Simulation summary

Cs3PS3 [R3m] by DFT (r2SCAN) (remark: doubtful) -> mean electron effective mass 0.69 electron masses
Ca₃ThPu₂N₆ [#12] by hybrid DFT (HSE06) -> computed band gap 1.32 eV
CuScAs₂O₇ [#5], electrons by HSE06 with spin–orbit coupling -> highest power factor over relaxation time (300 K) 2.8 ×10¹⁰ W/(m K² s), highest power factor over relaxation time (600 K) 7.7 ×10¹⁰ W/(m K² s), highest power factor over relaxation time (900 K) 14 ×10¹⁰ W/(m K² s)
Ba₃ZrTi₂O₉ [#38], under biaxial strain of +1% in the (001) plane by GW (G₀W₀@r2SCAN) -> computed band gap 3.54 eV
C₁₅H₁₅F₂NO₃ [#2] by hybrid DFT (HSE06) -> computed band gap 3.76 eV
ordered Sr₀.₈Ba₀.₂S [#139] by PET-MAD-S 1.6 (machine-learned potential) -> lowest optical phonon at the zone centre (negative if imaginary) 49.47 cm⁻¹, mean lattice thermal conductivity at 300 K 6.493 W/(m K), lattice thermal conductivity across the c axis at 300 K 7.300 W/(m K), mean lattice thermal conductivity at 300 K with a single isotope of each element 6.529 W/(m K)
La₃Ga₅ZrO₁₄ [#150] by DFT (r2SCAN) -> electron Frohlich coupling 2.95, electron polaron binding 136 meV, electron polaron mass 0.87 m_e, mean longitudinal polar phonon 44 meV
AgCo₄Se₈ [#216] by DFT (r2SCAN) -> absorption of a small sphere in water (400 to 700 nm) 19 μm²/μm³, absorption of a small sphere in water (700 to 1350 nm) 8.7 μm²/μm³
ZnSiSb₂ [#122], temperature: 300 K by r2SCAN+rVV10 -> lattice thermal conductivity within one 100 nm grain (a) 7.3 W/(m K), lattice thermal conductivity within one 100 nm grain (b) 7.3 W/(m K), lattice thermal conductivity within one 100 nm grain (c) 5.8 W/(m K)
Zr₂Pd₂InSb [#122] by r2SCAN with spin–orbit coupling (remark: The undoped crystal's own electrons and holes change the coefficient by 10 μV/K or more up to 10¹⁹ per cm³ at 600 K and up to 10²⁰ at 900 K, and the second set's often at heavier doping and lower temperature too. Those values, of which some even have their sign reversed, hang on the gap, and on giving electrons and holes the same relaxation time. HSE06 gives these bands a gap of 0.63 eV) -> undoped conductivity over relaxation time (a, 300 K) 0.00013 ×10¹⁸ per Ω m s, undoped conductivity over relaxation time (a, 600 K) 0.071 ×10¹⁸ per Ω m s, undoped conductivity over relaxation time (a, 900 K) 0.76 ×10¹⁸ per Ω m s, undoped conductivity over relaxation time (c, 300 K) 0.00013 ×10¹⁸ per Ω m s, undoped conductivity over relaxation time (c, 600 K) 0.069 ×10¹⁸ per Ω m s, undoped conductivity over relaxation time (c, 900 K) 0.68 ×10¹⁸ per Ω m s
Gd2S3-type yttria [#62], temperature: 300 K by DFT (r2SCAN) -> lattice thermal conductivity within one 100 nm grain (a) 2.8 W/(m K), lattice thermal conductivity within one 100 nm grain (b) 4.6 W/(m K), lattice thermal conductivity within one 100 nm grain (c) 1.6 W/(m K)
Bi₂NiHfO₆ [#14] by r2SCAN+U -> sizes of spin moments (with spin-orbit coupling, Ni) 1.72 μB
monoclinic zirconium dioxide, Cr interstitial (Crᵢ), at the defect's most favorable μ limit by r2SCAN with HSE06 band edges (remark: further charges may be stable) -> formation energy with Fermi level in mid gap 0.68 eV
La2AuC2 [C2/c] by DFT (r2SCAN) -> permittivity at 633 nm (ε1) -2.3, permittivity at 633 nm (ε2) 11
NbCoNiRu [#47] by DFT (r2SCAN) -> log moment slope with log volume 1.68, hydrostatic bulk modulus 222 GPa
RaFeO₃ [#127] by DFT (r2SCAN) -> formation energy -2.07 eV per atom
thallium magnesium chloride (TlMgCl₃) [#62], (110) face by r2SCAN+rVV10 -> surface energy 0.45 J/m²
Pd₇As₂Te [#139] by DFT (r2SCAN) -> resistivity times mean free path along worst axis 68.9 ×10⁻¹⁶ Ω m²
B2 CoFe [#221] by EAM (force field) -> volume 11.4 Å³ per atom [measured: volume 11.66 Å³/atom (diffraction)]
Ce2GdRu2 [C2/c] by DFT (r2SCAN) -> formation energy -0.40 eV per atom
monolayer WSi₂N₄ stacked on monolayer SnSb₂Te₄ by r2SCAN+rVV10 with HSE06 band edges -> electron barrier from the lower sheet into the upper 1.40 eV
HfZrTi4 [Immm] by AM05 -> density of states within about 0.4 eV of the Fermi level 1.116 states/eV per atom
Rh₃InAl₂ [#123] by DFT (r2SCAN) -> interband ε2 (0.5 eV) 21, interband ε2 (0.75 eV) 23, interband ε2 (1 eV) 24, interband ε2 (1.25 eV) 22, interband ε2 (1.5 eV) 18, interband ε2 (2 eV) 16
C₈H₁₄CaN₄O₈S₂ [#2] by r2SCAN+rVV10 -> hole mass (at 8° from b) 9.1 m_e, hole mass (at 19° from [1−11]) 12 m_e, hole mass (at 24° from [10−1]) 16 m_e
scheelite scandium vanadate by DFT (r2SCAN) -> mean electron effective mass 4.00 electron masses
Zr₃RuZn₂ [#164], (101̄0) face, 4.0-Å-thick slab by r2SCAN+SOC -> work function 3.77 eV
C₁₀H₈BrN₃O₂ [#2] by hybrid DFT (HSE06) -> computed band gap 3.35 eV
BaCu₄Si₂ [#65] by DFT (r2SCAN) -> mean Bader charge (Ba) 1.28 e, mean Bader charge (Cu) -0.15 e, mean Bader charge (Si) -0.35 e
Ba₃Ru₂O₇ [#139] by r2SCAN+DMFT at 600 K, paramagnetic -> largest instantaneous local moment along one axis by DMFT 1.81 μB, paramagnet's largest lasting local moment along one axis by DMFT 1.16 μB, paramagnet's gap by DMFT 0.0 eV
RuCoNiAl₃ [#99] by r2SCAN+rVV10 -> formation energy -0.66 eV per atom
Ti2Rh2SbAs [Pm], Sb vacancy, site 1b at 0.37 0.5 0.62 by r2SCAN with HSE06 band edges (remark: further charges may be stable) -> unpaired electrons (charge +1) 0.00, unpaired electrons (charge 0) 1, unpaired electrons (charge -2) 3, unpaired electrons (charge -3) 2
BiMnIn₂S₆ [#11] by r2SCAN+rVV10 -> electron mass (along b) 0.72 m_e, electron mass (at 10° from the normal to the ab plane) 29 m_e